Crystal & Symmetry & Case & Theory & Remark & Calculated band gap E$_{g}$ [eV] & observed \\
\hline
HgSnAs$_{2}$ & I-42d & - & r²SCAN+rVV10 & - & 0.00 & - \\
BaCaHf$_{2}$O$_{6}$ & I4mm & - & HSE & - & 5.32 & - \\
NaNi$_{2}$Ge$_{2}$ & I-42m & - & r²SCAN & - & 0.00 & - \\
C22H18N2O2S4 & P21/c & at 2 GPa & HSE06+D3(BJ) & doubtful: the cell isn't fully relaxed & 1.95 & - \\
Ga$_{5}$PAs$_{4}$ & I-4 & - & HISS & - & 2.15 & Ga5PAs4 (alloy, F-43m): band gap = 1.62 eV (300 K) \\
BaHSCl & P6$_{3}$mc & - & HSE & - & 4.76 & - \\
Hf$_{2}$In$_{4}$Ga & P4/mbm & - & DFT-LDA & - & 0.00 & - \\
RuPb & Pm-3m & - & r²SCAN-L & - & 0.00 & - \\
CeMnBr$_{6}$ & P-31m & - & HSE & - & 1.99 & - \\
KMnMoO$_{4}$F & C2/c & - & HSE & - & 3.53 & - \\
ZnRhF$_{5}$ & C2/c & - & r²SCAN & - & 1.37 & - \\
Ga3O3N & Imm2 & - & HSE & - & 2.41 & - \\